tetragonal TlInTe2
functional: r²SCAN+rVV10
mass per unit volume: 7.27 g/cc
energy above the convex hull of competing phases: -83 meV/atom
cohesion energy: 2.98 eV/atom

orthorhombic LaNi4In [Cmmm], element: Ni
functional: r²SCAN, with a core hole
average Ni 2p3/2 core-electron binding energy (CEBE) in the core-hole approach: 852.12 eV
site-to-site spread in Ni 2p3/2 binding energy (max − min): 0.05 eV

hexagonal KBaMnFe3O7 [P63]
functional: r²SCAN+U
mass per unit volume: 5.05 g/cc
energy above the convex hull of competing phases: 76 meV/atom

orthorhombic CsYCdTe3 [Cmcm]
functional: r²SCAN+rVV10
E_form: -1.31 eV/atom

Bi2Si2O7 [C2]
functional: DFT-r2SCAN
calculated lowest direct bandgap: 4.66 eV

CaCd [R-3m]
functional: DFT-PBEsol
DOS within ~0.4 eV of EF: 0.641 states/eV per atom
largest normal-mode wavenumber at the simulation cell's Brillouin-zone center: 170.1 cm-1

tetragonal ZrZn2Ga [P4/mmm]
functional: MACE-MPA-0 (machine-learned potential)
remark: without LO-TO splitting
top zone-centre optical mode: 209 cm-1

hexagonal Co3Ge [P63/mmc]
functional: DFT-r2SCAN
atomic volume: 11.3 Å^3/atom

tetragonal ScMg2 [I4/mmm]
functional: DFT-r2SCAN
mass per unit volume: 2.25 g/cc
energy above the convex hull of competing phases: 6 meV/atom
cohesion energy: 2.51 eV/atom
density of states at the Fermi energy: 0.72 per eV per atom

rhombohedral In2PN [R3m]
functional: DFT-PBEsol
elastic stiffness c33: 171.5 GPa
elastic stiffness c44: 27.68 GPa
Hill-averaged Poisson ratio: 0.339
Vickers hardness (empirical model): 4.722 GPa
longitudinal acoustic velocity (polycrystalline average): 4.758 km/s
isotropic aggregate VS: 2.351 km/s

orthorhombic ordered Si0.5Ge0.25Sn0.25 [Pmm2], ε_biax = +2.25% in the (001) plane
functional: DFT (LDA)
energy relative to the unstrained structure: 8.692 meV/atom
mean in-plane stress σ∥ (positive = tensile): 2.595 GPa

monoclinic Li2ZrO3
functional: r²SCAN+rVV10
calculated band gap Eg: 4.44 eV
experiment: smallest direct gap 5.5 eV (powder, UV-vis diffuse reflectance)

tetragonal ZrZnGa2 [P4/mmm]
functional: phonons alone in PBEsol, at 300 K
300 K mean free path of conduction electrons: 15.1 nm

orthorhombic TaNbN2Cl2 [Pmmn]
functional: r²SCAN+rVV10
mass per unit volume: 5.94 g/cc
energy above the convex hull of competing phases: 71 meV/atom
cohesion energy: 5.97 eV/atom
density of states at the Fermi energy: 0.26 per eV per atom

tetragonal perovskite BiCoO3
functional: r²SCAN+U+rVV10
maximum atomic magnetic moment μ_max: 2.73 Bohr magnetons
μ_0M_s: 0.00 T
ferromagnetic stabilization energy relative to the lowest competing magnetic order: -154 meV per magnetic atom
experiment: ordered moment 2.93 μB (tetragonal, for Co, 300 K)

trigonal Y2UO6 [P-3m1]
functional: DFT-r2SCAN
mass per unit volume: 7.39 g/cc
energy above the convex hull of competing phases: 22 meV/atom
cohesion energy: 7.14 eV/atom